First-principles data

r2SCAN gives Zr2Tc3Mn (space group R-3m, no. 166) a formation enthalpy of -0.4 eV per atom. PET-OMAD-S (machine-learned potential) predicts that Ag3Sn (space group Pm-3m, no. 221) has a formation enthalpy of 0.0 eV per atom. In the lab, Ag3Sn (Pmmn) shows a formation enthalpy of -18.8 kJ/mol (extrapolated from measurements at 327 to 427 K, at 298 K, by electromotive force measurements). r2SCAN gives EuIrZn2 (space group Cmcm) a formation enthalpy of -0.4 eV per atom. PBEsol predicts that NaSrP (space group P63/mmc) has a formation enthalpy of -0.7 eV per atom. r2SCAN gives ScNi3Be2 (space group P6/mmm) a formation enthalpy of -0.5 eV per atom. r²SCAN+rVV10 predicts that TlGeCl3 (space group R3c, no. 161) has a formation enthalpy of -1.1 eV per atom. r2SCAN gives YMgPt4B4 (space group C2) a formation enthalpy of -0.6 eV per atom. r2SCAN predicts that Cs2Ca2W3O12 (space group P213, no. 198) has a formation enthalpy of -2.7 eV per atom.